{"formula": "scheelite-type barium molybdate(VI)", "sg": "I4_1/a", "lab value": "bulk modulus 56 GPa (scheelite, high-pressure synchrotron powder X-ray diffraction)", "xc": "PET-OMAD-S (machine-learned potential)", "B0 [GPa]": 60}
{"formula": "LiPd2Sn", "sg": "Fm-3m", "xc": "PBEsol", "B0 [GPa]": 127}
{"formula": "Cs2HgO4Si", "sg": "C2", "xc": "r²SCAN+rVV10", "B0 [GPa]": 59}
{"formula": "HfSiTe (hafnium silicon telluride)", "sg": "P4/nmm", "xc": "PBEsol", "B0 [GPa]": 56}
{"formula": "CHfInTa", "sg": "R3m", "xc": "r2SCAN", "B0 [GPa]": 162}
{"formula": "ordered ZnSe0.5S0.5", "sg": "P-4m2", "xc": "PBEsol", "B0 [GPa]": 72}
{"formula": "FLi5Mg3MoO8", "sg": "P31m", "xc": "r2SCAN", "B0 [GPa]": 112}
{"formula": "thallium indium sulfide-II", "sg": "R-3m", "xc": "PET-OMAD-S (machine-learned potential)", "B0 [GPa]": 53}
{"formula": "BeCNb2Re4", "sg": "Amm2", "case": "non-spin-polarized", "xc": "r2SCAN", "B0 [GPa]": 307}
{"formula": "cubic zirconium trialuminide", "xc": "PBE", "B0 [GPa]": 103}
{"formula": "C2TaZr", "sg": "P4/mmm", "xc": "r²SCAN+D3(BJ)-ATM", "B0 [GPa]": 287}
{"formula": "InGaSb2", "sg": "P4/mmm", "xc": "r²SCAN+rVV10", "B0 [GPa]": 61}
{"formula": "CsN2Nb", "sg": "Fd-3m", "xc": "r2SCAN", "B0 [GPa]": 103}
{"formula": "Be2CuNaO4", "sg": "C2/m", "xc": "r²SCAN+rVV10", "B0 [GPa]": 84}
{"formula": "Al3AsP2", "sg": "Cm", "xc": "GFN1-xTB (tight binding)", "B0 [GPa]": 69}
{"formula": "BGaP2", "sg": "P3m1", "xc": "LDA", "B0 [GPa]": 117}